DFT results

HSE gives rhombohedral AlSnSe (R-3m, No. 166) a theoretical band-gap energy of 0.00 eV.
In the lab, SbF3 (Ama2) at ambient pressure shows an optical gap of 4.3 eV (UV-vis-NIR absorption edge). HSE06+D3 predicts that orthorhombic SbF3 (Ama2, No. 40) (pressurized to 2 GPa) has a theoretical band-gap energy of 5.68 eV.
HSE gives I-42d ZnSiAs2(110) on I-42d ZnGeP2(110) (remark: not checked against measurements) a hole barrier from ZnSiAs2 into ZnGeP2 of 0.26 eV and an electron barrier from ZnGeP2 into ZnSiAs2 of 0.08 eV.
r²SCAN+rVV10 predicts that the HfSiO4(101)/Ir(111) interface (remark: this method failed a lab check: a work of adhesion's change between two substrates) has a separation work of 1.17 J/m2, a W_adh (upper limit 2 × metal surface energy) of 1.17 J/m2 and a contact angle (CA) of 127 degrees.
LDA gives monoclinic Ga2S5 (C2/m, No. 12) an average volume per atom of 19.8 Å³ per atom.
r²SCAN+rVV10 with HSE06 band edges predicts that substitutional Fe on the Ga site in orthorhombic Bi3GaS6 (Cmc2_1, No. 36) (remark: further charges may be stable) has an unpaired-electron count n_unp at a net charge of +3 of 2, an unpaired-electron count n_unp at a net charge of +1 of 4, an unpaired-electron count n_unp at a net charge of 0 of 5 and an unpaired-electron count n_unp at a net charge of -1 of 4.
r²SCAN predicts that orthorhombic Sr3Mg2Al9 (Immm, No. 71) has a Fermi-level DOS projected onto Sr 4d orbitals (per eV per Sr atom) of 0.46 and a Fermi-level DOS projected onto Al 3p orbitals (per eV per Al atom) of 0.29.
HSE06 + spin-orbit coupling predicts that negative charge carriers (e⁻) in trigonal ordered Mg0.5Zn0.5Se (P3m1, No. 156) has a maximum PF/τ at 600 K with a Seebeck coefficient of at least 100 μV/K in magnitude of 4.2 ×10¹⁰ W/(m K² s).
r²SCAN predicts that La12Co6Sb (Im-3) has an electron population outside the atomic regions per formula unit of 0.61.
r²SCAN+rVV10 gives trigonal NbCo2CdP3 (P3m1, No. 156) a density of 6.85 g/cc, an E_compound − E_competing phases of 68 meV atom⁻¹, an atomisation energy per atom of 4.66 eV/atom and a N(E_F) of 0.54 per eV per atom.
r²SCAN + spin-orbit coupling predicts that negative charge carriers (e⁻) in monoclinic Na3ScF6 (remark: The electrons are so heavy that they may hop rather than move in bands, which the calculation assumes) has an absolute Seebeck coefficient S(T = 300 K) at doping level N = 1e+18 cm⁻³ of -889 μV K⁻¹, an absolute Seebeck coefficient S(T = 300 K) at doping level N = 1e+19 cm⁻³ of -691 μV K⁻¹, an absolute Seebeck coefficient S(T = 300 K) at doping level N = 1e+20 cm⁻³ of -493 μV K⁻¹ and an absolute Seebeck coefficient S(T = 300 K) at doping level N = 1e+21 cm⁻³ of -296 μV K⁻¹.
r²SCAN predicts that cubic MgCu4Sb (F-43m, No. 216) has an electric field gradient V_zz at Mg of 0.00 ×10²¹ V/m², an electric field gradient V_zz at Cu of -7.33 ×10²¹ V/m², an EFG asymmetry parameter η at the Cu site of 0.00, an unsigned quadrupole coupling constant (QCC) of Cu of 39.0 MHz, a highest NQR transition frequency for Cu of 19.5 MHz and an electric field gradient V_zz at Sb of 0.00 ×10²¹ V/m².
GGA-PBEsol predicts that tetragonal Sc2PdCu (P4/mmm, No. 123) has a compression modulus of 110 GPa.
PBEsol+DMFT at 600 K with a fixed double counting predicts that trigonal CoTiN2 (P3m1, No. 156) (double counting: fixed, bands: pbesol, kelvin: 600) has a proportion of states on the magnetic ions at the poorer edge of the DMFT band gap, defined as 0 if the gap is absent or set by a broad band of 0.00 %.
r²SCAN+U predicts that CuMg2WO6 (P1) has a magnetic moment of 0.00 μ_B/atom.
HSE12s gives triclinic C5H4N2O3S2 (P-1, No. 2) (pressurized to 1 GPa) a theoretical band-gap energy of 2.94 eV.
r²SCAN + spin-orbit coupling gives tetragonal Mn2Ni9Al (P4/mmm, No. 123) a magnetic polarization J (spin only) of 1.03 T.
r²SCAN+rVV10 predicts that Fr4FeGa3S8 (P1) has an avg. Bader charge (Fr) of 0.84 e, an avg. Bader charge (Fe) of 1.22 e, an avg. Bader charge (Ga) of 1.28 e and an avg. Bader charge (S) of -1.05 e.
r²SCAN predicts that tetragonal La2MgPd3Zn4 (P-4m2, No. 115) has a theoretical band-gap energy of 0.00 eV.
r²SCAN+rVV10 with HSE06 band edges gives ZrSeS on WTe2 (remark: unreliable, as it has next to no gap; this method failed a lab check: barrier for holes) a hole barrier from WTe2 into ZrSeS of 1.359 eV.
r²SCAN gives rhombohedral NaInO2 (R-3m, No. 166) a bulk-to-shear modulus ratio of 1.65, a longitudinal acoustic velocity of 5.77 km/s, a transverse elastic wave velocity v_t of 3.34 km/s, a v_m of 3.71 km/s, a Debye temperature θ_D of 478 K and a κ_min of 1.3 W/(m·K).
PET-OMat-S (machine-learned potential) predicts that Nb2CrCo (P4/mmm) has an average volume per atom of 14.7 Å³ per atom.
r²SCAN predicts that rhombohedral ZrB8 (R-3m, No. 166) has an E_form of -0.19 eV/atom.
HSE gives trigonal KTlPaCl6 (P-31c, No. 163) a theoretical band-gap energy of 3.40 eV.
r²SCAN+rVV10 gives tetragonal La4Zn3Bi8 (I-42m, No. 121) an E_form of -0.71 eV/atom.
r²SCAN+U predicts that monoclinic LiVP2O7 (P2_1, No. 4) has a magnetisation μ_0M of 0.18 T.
r²SCAN predicts that Mn2FeCoAl8 (I4/mmm) (remark: doubtful; without LO-TO splitting) has an ω_max(Γ) of 449 cm-1.
r²SCAN+rVV10 gives Li3AmTe3 (R-3) a magnetic moment of 0.86 μ_B/atom.
r²SCAN+U predicts that orthorhombic NiFeF4 (Pnc2, No. 30) has an electric field gradient V_zz at Ni of 0.57 ×10²¹ V/m², an EFG asymmetry parameter η at the Ni site of 0.14, an unsigned quadrupole coupling constant (QCC) of Ni of 2.24 MHz, a highest NQR transition frequency for Ni of 1.12 MHz, an electric field gradient V_zz at Fe of 19.8 ×10²¹ V/m² and an EFG asymmetry parameter η at the Fe site of 0.09.
r²SCAN gives alpha-Al2O3 (R-3c) an Al-projected ⟨ω_ph⟩ of 437 cm-1 and an O-projected ⟨ω_ph⟩ of 545 cm-1.
HSE06 + spin-orbit coupling gives electrons in α-SnS (Pnma) an absolute Seebeck coefficient S(T = 900 K) at doping level N = 1e+18 cm⁻³ of -559 μV K⁻¹, an absolute Seebeck coefficient S(T = 900 K) at doping level N = 1e+19 cm⁻³ of -367 μV K⁻¹, an absolute Seebeck coefficient S(T = 900 K) at doping level N = 1e+20 cm⁻³ of -201 μV K⁻¹ and an absolute Seebeck coefficient S(T = 900 K) at doping level N = 1e+21 cm⁻³ of -104 μV K⁻¹.
r²SCAN gives GdPt2In (P63/mmc) a bare plasma frequency ω_pl of 4.82 eV, a root mean square (RMS) electron velocity on the Fermi surface of 6.18 ×10⁵ m/s, a λ × ρ_0 of 14.2 ×10⁻¹⁶ Ω m², an ω_p,min of 4.35 eV, a largest principal plasma frequency of 5.04 eV and an electrical resistivity times electron mean free path (ρ·λ) for transport along the best axis of 13.1 ×10⁻¹⁶ Ω m².